Simulation summary

formula; symmetry; system; experimental value; functional; αV/3 (300 K) [10⁻⁶/K]; mean Gruneisen parameter ⟨γ⟩ (300 K); Cp at 300 K [J/(mol K)]; S(298.15 K) [J/(mol K)]
cubic GeRu; Pm-3m; -; -; PET-OMAD-S (machine-learned potential); 11.05; 2.496; 48.18; 63.68
L12 Ir3Ti; -; -; -; DFT (PBEsol); 6.565; 2.286; 97.36; 130.68
BaTaO3; Pm-3m; -; -; DFT (PBEsol); 6.142; 1.446; 103.00; 115.65
half-Heusler PtSbSc; -; -; -; r2SCAN meta-GGA; 8.662; 1.766; 71.73; 103.62
HfPd2Al; P63/mmc; -; HfPd2Al (cubic Heusler, Fm-3m): linear thermal expansion coefficient 14 10⁻⁶/K (293 to 723 K, high-temperature powder x-ray diffraction); DFT (PBEsol); 9.002; 1.920; 96.52; 136.92
corundum-type gallium sesquioxide (Ga2O3); -; -; "linear thermal expansion coefficient 11 10⁻⁶/K (α (corundum), powder, along c); Ga2O3 (C2/m): heat capacity 91.8 J/(mol K) (298 K), standard entropy 84.68 J/(mol K) (298 K)"; r2SCAN meta-GGA; 6.511; 1.452; 92.85; 80.00
tetragonal palladous oxide (PdO); P42/mmc; -; linear thermal expansion coefficient 7.7 10⁻⁶/K (tetragonal, along c, 293 to 1023 K), heat capacity 31.4 J/(mol K) (298 K), standard entropy 38.94 J/(mol K) (298 K); PET-OMAD-S (machine-learned potential); 5.493; 0.982; 38.88; 41.78
Na4SeS; P4/mmm; -; -; DFT (PBEsol); 25.51; 1.318; 146.64; 205.98
fluorite-type PtAl2; Fm-3m; -; -; DFT (PBEsol); 8.082; 1.525; 69.60; 87.84
CuGaTeSe; Cc; -; -; PET-OMAD-S (machine-learned potential); 8.889; 0.961; 96.08; 156.40
chalcopyrite LiGaTe2; I-42d; -; linear thermal expansion coefficient 9.8 10⁻⁶/K (chalcopyrite, 303 to 563 K, variable-temperature powder XRD); PET-OMAD-S (machine-learned potential); 16.65; 1.053; 94.40; 154.08
3C-carborundum (SiC); -; -; "linear thermal expansion coefficient 4.8 10⁻⁶/K (beta, ceramic, 298 to 1273 K, sintered with B and C, near full density), heat capacity 27 J/(mol K) (3C, 298 K), standard entropy 16.5 J/(mol K) (cubic, 298 K); SiC (phase not stated): Grüneisen parameter 0.76 (high-temperature value, thermal expansion)"; DFT (PBEsol); 2.320; 0.705; 27.30; 17.150
rock-salt CaO; Fm-3m; -; linear thermal expansion coefficient 13.6 10⁻⁶/K (NaCl type, mean coefficient on heating, labelled alpha-1000), Grüneisen parameter 1.35 (300 K), heat capacity 42.8 J/(mol K), standard entropy 38.1 J/(mol K) (cubic, 298 K); PET-OMAD-S (machine-learned potential); 12.03; 1.527; 43.12; 41.36
orthorhombic Cu3Se2TaTe2; Cmm2; -; -; r2SCAN meta-GGA; 13.68; 0.929; 193.04; 307.92
Ti6AlGaC2; Fm-3m; -; -; PET-OMAD-S (machine-learned potential); 5.808; 1.069; 205.5; 224.3
Cu3Au-type HfIr3; -; -; -; r2SCAN meta-GGA; 6.602; 2.271; 99.16; 145.28
zircon-type yttrium orthoarsenate (YAsO4); I41/amd; -; heat capacity 120.75 J/(mol K) (single crystal, 298.15 K); DFT (PBEsol); 3.940; 0.669; 111.60; 114.78
cubic GaN4Ti3; Pm-3m; -; -; PET-OMAD-S (machine-learned potential); 4.927; 1.413; 148.56; 124.32
BaSi2; P4332; -; BaSi2 (Pnma): linear thermal expansion coefficient 8.2 10⁻⁶/K (293 to 923 K); PET-OMAD-S (machine-learned potential); 12.08; 1.204; 69.63; 96.90
NaCl-type stannous selenide (SnSe); -; -; "SnSe (Pnma): standard entropy 88.7 J/(mol K) (298 K); SnSe (α, Pnma): heat capacity 51.9 J/(mol K) (298.15 K, assessed from calorimetry)"; DFT (PBEsol); 20.15; 2.184; 50.94; 93.82
Y3ScPt4Sb4; P-43m; -; -; DFT (PBEsol); 9.280; 1.805; 291.5; 449.9
rhombohedral N3Ta2W; R32; -; -; DFT (PBEsol); 4.825; 1.778; 116.76; 111.96
rock salt strontium monoselenide (SrSe); -; -; -; DFT-LDA; 13.32; 1.437; 49.22; 79.36
Nb6PdPt; Pm-3; -; -; DFT (PBEsol); 6.486; 1.725; 198.40; 285.04
chalcopyrite silver selenogallate (AgGaSe2); -; -; linear thermal expansion coefficient 7.1 10⁻⁶/K (300 K), standard entropy 159.6 J/(mol K) (298 K, EMF); PET-OMAD-S (machine-learned potential); 7.134; 0.743; 95.80; 165.04
rock salt stannous telluride (SnTe); Fm-3m; -; linear thermal expansion coefficient 21 10⁻⁶/K (cubic, 270 K), heat capacity 12.422 cal/(mol K) (298 K), standard entropy 98.7 J/(mol K) (298 K); PET-OMAD-S (machine-learned potential); 16.92; 1.671; 50.46; 100.42
rutile GeO2; P42/mnm; -; linear thermal expansion coefficient 4.51 10⁻⁶/K (tetragonal, 300 K, directional average), Grüneisen parameter 1.166 (rutile, 293 K, thermal, from Hill average bulk modulus, ultrasonic pulse), heat capacity 50.166 J/(mol K) (tetragonal, 298 K), standard entropy 9.5 cal/(mol K) (tetragonal, 298 K); PET-OMAD-S (machine-learned potential); 5.539; 1.195; 52.53; 42.69
tetragonal BiGa2Sb; P-4m2; -; -; DFT (PBEsol); 6.910; 0.723; 96.36; 167.88
monoclinic O3SSi2; C2; -; -; r2SCAN meta-GGA; 8.985; 0.495; 96.78; 96.72
zinc-blende GaN; F-43m; at 6 GPa; "GaN (P63mc) at ambient pressure: heat capacity 35.4 J/(mol K) (single crystal, 298 K, DSC), standard entropy 36.4 J/(mol K) (at 298 K, by low-temperature heat-capacity calorimetry); GaN (hexagonal, P63mc) at ambient pressure: linear thermal expansion coefficient 5.59 10⁻⁶/K"; DFT (PBEsol); 3.097; 0.761; 34.80; 32.06
CsCl-type caesium bromide (CsBr); -; -; linear thermal expansion coefficient 47 10⁻⁶/K (300 K), Grüneisen parameter 2 (283 K), heat capacity 51.8 J/(mol K) (CsCl structure, 300 K), standard entropy 113.1 J/(mol K) (298 K); r2SCAN meta-GGA; 44.96; 2.070; 53.66; 113.80
rhombohedral zirconium trialuminide (ZrAl3); R-3m; -; ZrAl3 (tetragonal, I4/mmm): linear thermal expansion coefficient 12.1 10⁻⁶/K; DFT (PBEsol); 11.18; 1.647; 92.12; 99.72